Cu3(SeO3)2Cl2 [C2/m] was studied in r²SCAN+U+rVV10, where its heat of formation equals -0.84 eV/atom.

Within DFT (r2SCAN), BaLaAu2 [P21/m] is found to have a heat of formation of -0.80 eV/atom.

BaMg2AgSi [I4mm] was studied in DFT (r2SCAN), where its heat of formation equals -0.32 eV/atom.

CuBiSb2 [P4/nmm] was studied in r²SCAN+rVV10, where its heat of formation equals 0.13 eV/atom.

TiCu5Sb [P4/mmm] was studied in DFT (PBEsol), where its heat of formation equals 0.12 eV/atom.

YTa2Fe3 [P4/mmm] was studied in DFT (r2SCAN), where its heat of formation equals 0.07 eV/atom.

Within r²SCAN+rVV10, Ti3WO8 [C2/m] is found to have a heat of formation of -3.07 eV/atom.

Ni2Mo3O8 [P63mc] was studied in LAK, where its heat of formation equals -1.94 eV/atom.

Au2Ni3B2 [C2/m] was studied in PET-OMat-S (machine-learned potential), where its heat of formation equals -0.01 eV/atom.

Within DFT (PBEsol), InGaAl8As4P6 [Pm] is found to have a heat of formation of -0.45 eV/atom.

Within DFT (r2SCAN), Hf3ZnN [Cmcm] is found to have a heat of formation of -0.98 eV/atom.

BiSeI [Pnma] was studied in hybrid DFT (HSE06) (remark: it relaxed far from the starting structure), where its heat of formation equals -0.46 eV/atom. When it is measured, the formation enthalpy is -102.7 kJ/mol (powder, 298 K, EMF of concentration cells).

Cs2CaCdI6 [P-3m1] was studied in hybrid DFT (HSE06), where its heat of formation equals -1.53 eV/atom.

Within r²SCAN+rVV10, Sr3PoSe2 [P-3m1] is found to have a heat of formation of -2.15 eV/atom.

LiBiSeI2 [P3c1] was studied in r²SCAN+rVV10, where its heat of formation equals -0.79 eV/atom.

Within r²SCAN+rVV10, NaBiS2 [I41/amd] is found to have a heat of formation of -0.88 eV/atom.

Within BEEF-vdW, Nb2Co2In [P4/mbm] is found to have a heat of formation of -0.10 eV/atom.

TlHgUCl6 [P-31c] was studied in r²SCAN+rVV10, where its heat of formation equals -1.55 eV/atom.

Within DFT (r2SCAN), CuAu6Al3 [P21/m] is found to have a heat of formation of -0.24 eV/atom.

Within r²SCAN+U, SrBiCoSbO6 [R3] is found to have a heat of formation of -1.91 eV/atom.

Within DFT (r2SCAN), Cs2Cr3H10 [C2/m] is found to have a heat of formation of -0.14 eV/atom.

Within r²SCAN+U, DyCoO3 [Pnma] is found to have a heat of formation of -2.62 eV/atom.

Sr2MgAu3Ge4 [P-4m2] was studied in DFT (r2SCAN), where its heat of formation equals -0.54 eV/atom.

K3Nb2AsSe11 [Cc] was studied in PBE0, where its heat of formation equals -0.83 eV/atom.

Within DFT (r2SCAN), Nb2NiGe2 [C2/m] is found to have a heat of formation of -0.47 eV/atom.

Within DFT (r2SCAN), TiFePt3 [C2/c] is found to have a heat of formation of -0.68 eV/atom.

Within DFT (r2SCAN), Hf2Mn [Fd-3m] is found to have a heat of formation of -0.06 eV/atom.

Sr2Ga3 [Fdd2] was studied in DFT (r2SCAN), where its heat of formation equals -0.46 eV/atom.

Rb2CdZn2O4 [C2/m] was studied in hybrid DFT (HSE06), where its heat of formation equals -1.28 eV/atom.

Within DFT (r2SCAN), Ba2Pd3AuIn4 [P-4m2] is found to have a heat of formation of -0.67 eV/atom.

A random solid solution of BaxCa1−xO (x = 0.754) [Fm-3m] was studied in DFT (r2SCAN), where its heat of formation equals -2.80 eV/atom.

MnBr4 [P2/c] was studied in r²SCAN+U+rVV10, where its heat of formation equals -0.59 eV/atom.